Computed values

| crystal | space group | system | method | remark | result | lab value |
|---|---|---|---|---|---|---|
| CoAu2InP7 | P21/m | - | GGA-PBE | - | unit-cell edge length a 6.314 angstrom; cell parameter along the b axis 10.73 angstrom; lattice parameter c 6.345 angstrom; interaxial angle β in the conventional cell 108.5 degrees | - |
| PbPdF6 | R-3 | - | r2SCAN meta-GGA | - | volume 15.4 A^3/atom | - |
| orthorhombic RbKAuAs | Pmmn, orthorhombic | - | r2SCAN+rVV10 | - | density 5.44 g/cm^3; energy above the lowest-energy combination of other phases 6 meV/atom; cohesive energy per atom 2.74 eV atom⁻¹ | - |
| trigonal magnesium silicon nitride | P3m1, trigonal | - | PBE+D3 | - | volume 11.0 A^3/atom | - |
| cadmium diiodide | - | 2D slab, two monolayers stacked with a 180° twist, iodine above deeper-lying iodine | MACE-MPA-0+D3(BJ) (machine-learned potential) | - | interlayer binding energy Eb of the two sheets 0.205 J m⁻² | - |
| tetragonal tungstia(100) slab | P4/ncc, tetragonal | 5.2 Å thin film | HSE06 hybrid DFT | - | calculated direct band gap 4.352 eV | bulk WO3 (P21/c): smallest direct gap = 3.5 eV (direct optical gap, photoelectrochemical) |
| Ruddlesden–Popper NaLaTiO₄ | - | - | HSE06 hybrid DFT | - | net magnetic moment μ 0.00 μB/atom | - |
| cubic Sr₄TeSe₃ | Pm-3m, cubic | - | PET-OMAD-S (machine-learned potential) | - | formation energy from the elements -1.96 eV atom⁻¹ | - |
| tetragonal K₄Na₂O | I4/mmm, tetragonal | - | r2SCAN+rVV10 | - | density 1.19 g/cm^3; energy above the lowest-energy combination of other phases 121 meV/atom; cohesive energy per atom 1.73 eV atom⁻¹; Fermi-level density of states 0.34 per eV per atom | - |
| monoclinic potassium azide | C2/m, monoclinic | - | r2SCAN meta-GGA | - | density 2.02 g/cm^3; energy above the lowest-energy combination of other phases 23 meV/atom; cohesive energy per atom 3.97 eV atom⁻¹ | KN3 (body-centred tetragonal, I4/mcm): density = 2.04 g/cm³ |
| C15 ZrZn₂ | - | - | r2SCAN meta-GGA | doubtful | electron-phonon coupling strength λ 0.961; mean free path le of conduction electrons at 300 K 1.462 nm | - |
| tetragonal Rb₂UTiO₆ | P4mm, tetragonal | - | r2SCAN meta-GGA | - | energy above the lowest-energy combination of other phases 62 meV/atom | - |
| tetragonal CoWCl₇ | P4₂/mmc, tetragonal | - | r2SCAN+rVV10 | - | largest site-resolved magnetic moment 2.49 μB; magnetisation μ0M 0.00 T; energy gain of the FM state over the most stable alternative spin configuration -9 meV per magnetic atom | - |
| rock-salt CaO | Fm-3m | - | DFT-LDA | - | polycrystalline longitudinal sound velocity 8.294 km s⁻¹; speed of sound (shear waves, polycrystal) 4.941 km s⁻¹; θD from the mean sound velocity 691.4 K | longitudinal speed of sound = 7.945 km/s (lime, polycrystal, 298 K, 98% dense, ultrasonic interferometry), transverse speed of sound = 4.92 km/s (rock salt, 298 K, Hill average of single-crystal constants, ultrasonic pulse), Debye temperature = 673 K (rock salt, 298 K, from elastic constants, Hill average, pulse ultrasonics) |
| LiSrAs | Pnma | - | r2SCAN, of the electrons alone, at long wavelengths | - | birefringence Δn 0.053; optical index n 2.764 | - |
| trigonal mercury dibromide | P-3m1, trigonal | - | r2SCAN+D4, averaged at 300 K | - | ⟨mh*⟩ 1.25 m0 | - |
| monoclinic gold monoselenide | C2/m, monoclinic | - | r2SCAN+D4 | - | volume 24.0 A^3/atom | volume = 23.02 Å³/atom (diffraction) |
| orthorhombic LaO(IO₃) | Pca2₁, orthorhombic | - | r2SCAN+D4 | - | density 5.88 g/cm^3; energy above the lowest-energy combination of other phases -4 meV/atom | - |
| rhombohedral Ca₃GeTe₄ | R3m, rhombohedral | - | r2SCAN meta-GGA | - | CBM effective mass 0.33 m0 | - |
| tetragonal ZrCr₄As₂ | P4₂/mnm, tetragonal | - | r2SCAN meta-GGA | - | density 6.75 g/cm^3; energy above the lowest-energy combination of other phases 173 meV/atom; cohesive energy per atom 3.95 eV atom⁻¹; Fermi-level density of states 0.44 per eV per atom | - |
| rhombohedral MgGa₂GeO₆ | R3, rhombohedral | - | HSE06 hybrid DFT | - | volume 9.6 A^3/atom | - |
| monoclinic Mg₂Zn₃Si₄As₉ | C2, monoclinic | - | PBEsol, quasi-harmonic to first order | - | average linear thermal expansion coefficient at 300 K (PBEsol) 5.8 10⁻⁶/K; average linear thermal expansion coefficient from 300 to 1000 K calculated with PBEsol 6.7 10⁻⁶/K; average Grüneisen parameter at 300 K (PBEsol) 0.66; PBEsol thermal pressure coefficient at 300 K 1.12 MPa/K | - |
| Th3C2N3 | Cm | - | GGA-PBE | - | volume 16.7 A^3/atom | - |
| CaAu3Ge | P4/nmm | - | r2SCAN meta-GGA | - | net magnetic moment μ 0.00 μB/atom | - |